* CsTiF4 (P4/mmm): hybrid DFT (HSE06) theoretical smallest direct gap 3.38 eV, crystal density 3.94 g cm⁻³
* tetragonal ZnRh2Ta (I4/mmm): DFT (r2SCAN) magnetic moment per atom 0.00 μB per atom
* VNbN (P3m1): DFT (r2SCAN) theoretical energy gap 0.00 eV
* trigonal Zn2SrSb2 (P-3m1), biaxially strained by +4.5% in the (0001) plane: DFT (r2SCAN) V/N 28.8 Å³ per atom [measured: unstrained Zn2SrSb2 (P-3m1): volume = 27.06 Å³/atom (diffraction)]